{"compound": "3R-molybdenum disulphide", "system": "atomically thin sheet, 5 monolayers", "method": "PBE+D3(BJ)", "cleavage energy [J/m2]": 0.55}
{"compound": "wurtzite boron phosphide", "space_group": "No. 186", "system": "uniaxial strain ∥ [11-20]: +3%", "method": "GW (G₀W₀@PBE)", "theoretical smallest direct gap [eV]": 3.179, "experiment": "BP (F-43m): smallest direct gap 4.25 eV (film, photo- and electroreflectance)"}